First-principles data

At the SevenNet-l3i5 (machine-learned potential) level, Nb2CN in P-3m1 shows a V/N of 11.2 Å^3/atom. According to r2SCAN+rVV10, tetragonal BeSiSe3 in No. 122 has a V/N of 21.2 Å^3/atom. At the r²SCAN level, Li4HgP2 in R3m shows a V/N of 15.6 Å^3/atom. At the PET-MAD-S 1.6 (machine-learned potential) level, A-type La2O3 (at 5 GPa) shows a V/N of 15.6 Å^3/atom. When La2O3 (Ia-3) at ambient pressure is measured, the volume is 18.62 Å³/atom (diffraction). At the GGA-PBE level, tetragonal RuO2 in No. 136 (at 1.5 GPa) shows a V/N of 10.6 Å^3/atom. Measurements on RuO2 (P42/mnm) at ambient pressure find a volume of 10.46 Å³/atom (diffraction). According to GGA-PBEsol, AcAgSb2 in I4/mmm has a V/N of 27.4 Å^3/atom. At the GGA-PBEsol level, ZrTiGa in P63/mmc shows a V/N of 17.7 Å^3/atom. At the GGA-PBEsol level, rock-salt LiCl in Fm-3m shows a V/N of 16.2 Å^3/atom. As measured, it has a volume of 17.00 Å³/atom (diffraction). According to r²SCAN, tetragonal Mg2RhH5 in No. 107 has a V/N of 8.9 Å^3/atom. At the r²SCAN level, WC-type ZrSe in No. 187 shows a V/N of 20.1 Å^3/atom. According to r2SCAN+rVV10, Rb5Ca2Y5Se12 in Pm has a V/N of 29.6 Å^3/atom. According to r2SCAN+rVV10, orthorhombic PtI4 in No. 43 has a V/N of 33.5 Å^3/atom. Experiment gives PtI4 (Pbca) a volume of 34.80 Å³/atom (diffraction). According to r2SCAN+rVV10, trigonal Cs2PbCl6 in No. 164 has a V/N of 30.7 Å^3/atom. Experiment gives Cs2PbCl6 (Fm-3m) a volume of 31.38 Å³/atom (diffraction). At the SCAN level, Si-I shows a V/N of 20.1 Å^3/atom. Experimentally, it has a volume of 20.02 Å³/atom (300 K, diffraction). At the r2SCAN+rVV10 level, triclinic Bi8B27O36F9 in No. 1 shows a V/N of 13.3 Å^3/atom. According to r2SCAN+rVV10, LiTa2O5(OH) in Pmn21 has a V/N of 10.5 Å^3/atom. According to r²SCAN, cubic Pd2GaSi in No. 225 has a V/N of 14.2 Å^3/atom. According to GGA-PBE, orthorhombic Li5FeO4 in No. 41 has a V/N of 9.8 Å^3/atom. When Li5FeO4 (Pbca) is measured, the volume is 9.72 Å³/atom (diffraction). According to r²SCAN, cubic Gd2NiPd3Sn2 in No. 224 has a V/N of 19.0 Å^3/atom. At the r²SCAN level, tetragonal LuNiBN in No. 129 shows a V/N of 10.8 Å^3/atom. At the r²SCAN level, tetragonal Y4MgNi2Bi in No. 140 shows a V/N of 24.5 Å^3/atom. According to r²SCAN, hexagonal Mn2SnSb in No. 194 has a V/N of 21.5 Å^3/atom. At the MACE-MPA-0 (machine-learned potential) level, tetragonal Y2O3 in No. 114 shows a V/N of 18.5 Å^3/atom. As measured, Y2O3 (Ia-3) has a volume of 15.07 Å³/atom (298 K, diffraction). According to GGA-PBEsol, half-Heusler LiAlSi (under biaxial strain of -2% in the (110) plane) has a V/N of 16.7 Å^3/atom. In experiments on unstrained LiAlSi (F-43m), the volume is 17.38 Å³/atom (diffraction).